formula; space group; case; functional; remark; result; experiment
monoclinic SnGeS3; P2_1/c; holes in the valence band; r2SCAN with spin–orbit coupling; -; "S (300 K, doping 1e+18 cm⁻³) 471 uV/K; S (300 K, doping 1e+19 cm⁻³) 276 uV/K; S (300 K, doping 1e+20 cm⁻³) 108 uV/K; S (300 K, doping 1e+21 cm⁻³) 44 uV/K"; -
monoclinic Na3AsF6; P2_1/c; -; DFT-r2SCAN; -; "principal EFG component Vzz at the As site -0.84 ×10²¹ V/m²; quadrupole asymmetry parameter for arsenic 0.98; magnitude of the As quadrupole coupling constant 6.30 MHz; highest NQR transition frequency for As 3.62 MHz"; -
trigonal La3As2Se; P-3m1; -; r2SCAN+rVV10; -; "elastic tensor component C11 128 GPa; elastic tensor component C12 38.5 GPa; elastic tensor component C13 53.4 GPa; elastic tensor component C33 109 GPa; elastic tensor component C44 59.1 GPa; elastic tensor component C14 21.7 GPa"; -
Pt; Im-3m; -; DFT-r2SCAN; -; mean Bader atomic volume of platinum 15.5 Å³; -
Pd2Cu2Ag2Au; C2/m; -; DFT-r2SCAN; -; "elastic tensor component C11 192 GPa; elastic tensor component C12 135 GPa; elastic tensor component C13 100 GPa; elastic tensor component C22 178 GPa; elastic tensor component C23 122 GPa; elastic tensor component C33 220 GPa"; -
monoclinic Cu5Ge2S7; C2; -; DFT-r2SCAN; -; "mean net atomic charge of Cu from Bader analysis 0.58 e; mean net atomic charge of Ge from Bader analysis 1.32 e; mean net atomic charge of S from Bader analysis -0.79 e"; -
Al0.375Ga0.625As0.9375P0.0625/AlAs on GaAs(110); -; -; HSE06 with spin–orbit coupling; -; "conduction-band edge of the second layer above that of the first layer -0.224 eV; valence-band edge of the first layer above that of the second layer 0.338 eV; calculated band gap of the first layer 1.855 eV; calculated band gap of the second layer 1.969 eV"; -
tetragonal GdScSi; I4/mmm; -; DFT-r2SCAN; -; mean atomic volume 23.2 Å³/atom; -
tetragonal Tl2TiI2Cl4; I4/mmm; -; r2SCAN+rVV10; -; "density-of-states mass of conduction electrons 5.5 m_e; effective density of states in the conduction band at 300 K 3.2e+20 cm^-3; energy separation to the next conduction band 0.00 eV; mh* 0.64 m_e; density of states effective mass of holes 1.1 m_e; effective density of states in the valence band at 300 K 2.9e+19 cm^-3"; -
tetragonal KMg4PAs2; P4/mmm; at 4 GPa; DFT-HSE06; doubtful; me* 0.31 m_e; -
monoclinic CaAg2InF8; P2/m; -; DFT-r2SCAN; -; net spin moment 0.08 μB/atom; -
trigonal tantalum diselenide (TaSe2); P-3m1; -; r2SCAN+rVV10; -; "E_exf 24.2 meV/Å²; per-atom exfoliation energy 85 meV per atom; monolayer density of states at the Fermi level 0.57 per eV per atom; monolayer WF 4.78 eV; monolayer thickness between outermost atomic centers 3.26 angstrom"; -
monoclinic La2IrSi2; C2/m; -; DFT-r2SCAN; -; heat of formation -0.94 eV/atom; -
tetragonal barium thioaluminate (BaAl2S4); I422; -; MACE-MPA-0+D3(BJ) (machine-learned potential); -; "second-order elastic constant C44 25.45 GPa; Hill-averaged Poisson ratio 0.264; longitudinal wave speed cL in a polycrystal 5.007 km s⁻¹; isotropic aggregate VS 2.837 km s⁻¹; Debye temperature ΘD from the average sound velocity 321.8 K"; -
K2Mn(SO4)2·2H2O; P-1; -; B3LYP; in its own antiferromagnetic order; net spin moment 0.00 μB/atom; -
monoclinic arsenic triselenide; -; Se-site vacancy, site 4e at 0.13 0.62 0.6; r2SCAN+rVV10 with HSE06 band edges; further charges may be stable; "transition level ε(+2/0) measured from the VBM 0.22 eV; transition level ε(+2/0) measured down from the CBM 1.78 eV; transition level ε(0/−1) measured from the VBM 1.69 eV; transition level ε(0/−1) measured down from the CBM 0.31 eV"; -
orthorhombic Ca4SeTe3; Cmmm; +1.5% uniaxial strain along [010]; DFT-PBEsol; -; "lowest zone-centre optic mode frequency (negative when imaginary) 59.09 cm^-1; mean clamped-ion dielectric constant 6.628; n_avg (long-wavelength limit, mean over directions) 2.575"; -
rhombohedral MgHgZn2S4; R3m; -2.4% biaxial strain in the (0001) plane; DFT-r2SCAN; -; "strain energy 9.504 meV per atom; average in-plane stress (tensile positive) -2.976 GPa"; -
orthorhombic BaY4Ga5; Cmcm; -; r2SCAN+rVV10; -; "surface energy for the energetically favored orientation and termination 0.27 J/m2; work function ϕ of the energetically favoured termination of the easiest-to-form crystal face 2.06 eV"; -
zinc-blende InSb; F-43m; -; DFT-r2SCAN; -; mean atomic volume 35.2 Å³/atom; volume = 33.85 Å³/atom (diffraction)
PtTe5; P-3m1; -; r2SCAN+rVV10; -; "ρ 8.07 g cm⁻³; E_hull (compound itself excluded from the hull) 58 meV per atom; cohesive energy (E_coh) 3.26 eV/atom; DOS at EF 0.23 per eV per atom"; -
orthorhombic LaYRhGe; Amm2; -; DFT-HSE06; -; B0 79 GPa; -
Ba7Cl2F12; P-6; electrons; r2SCAN with spin–orbit coupling; -; "S (900 K, doping 1e+18 cm⁻³) -583 uV/K; S (900 K, doping 1e+19 cm⁻³) -385 uV/K; S (900 K, doping 1e+20 cm⁻³) -195 uV/K; S (900 K, doping 1e+21 cm⁻³) -44 uV/K"; -
monoclinic BiGeTe3; C2/m; -; r2SCAN with spin–orbit coupling; The undoped crystal's own electrons and holes change the coefficient by 10 μV/K or more up to 10²⁰ per cm³ at 300 K, up to 10²¹ at 600 K and up to 10²¹ at 900 K, and the second set's often at heavier doping and lower temperature too. Those values, of which some even have their sign reversed, hang on the overlap, and on giving electrons and holes the same relaxation time. r2SCAN can close a real gap. HSE06 gives these bands no gap; undoped Seebeck coefficient along the third-best conducting direction at 300 K 55 uV/K; -